DFT results

Q: What does r2SCAN+rVV10 give for Na3C26(BH4)2 (P3)?
A: The formation energy is -0.12 eV/atom.

Q: What does GGA-PBEsol give for HfTiMoZn (F-43m)?
A: The formation energy is -0.11 eV/atom.

Q: What does r²SCAN give for trigonal Ra3MgTaNbO9 (P3m1)?
A: The formation energy is -3.16 eV/atom.

Q: What does PET-MAD-S 1.6 (machine-learned potential) give for monoclinic LaYTl2Te4 (P2/m)?
A: The formation energy is -1.32 eV/atom.

Task: estimate the r2SCAN+rVV10 result for monoclinic ScIn3S6 (C2/m) (spin-paired calculation).
Answer: formation energy -1.12 eV/atom

Q: What does r2SCAN+rVV10 give for orthorhombic SrMgIn2 (Cmcm)?
A: The formation energy is -0.38 eV/atom.

Task: estimate the r²SCAN result for alpha-sodium alanate.
Answer: formation energy -0.21 eV/atom
In experiments on NaAlH4 (I41/a), the formation enthalpy is -113 kJ/mol.

Task: estimate the r²SCAN result for hexagonal Sr3CrN3 (P63/m).
Answer: formation energy -0.98 eV/atom